DFT results

compound, space group, theory, volume [Å³/atom], experiment
diniobium pentoxide (Nb2O5), C2, DFT-HSE06, 14.0, Nb2O5 (C2/c): volume = 11.91 Å³/atom (diffraction)
BaPrAgSe2S, Cmcm, r²SCAN+rVV10, 27.0, -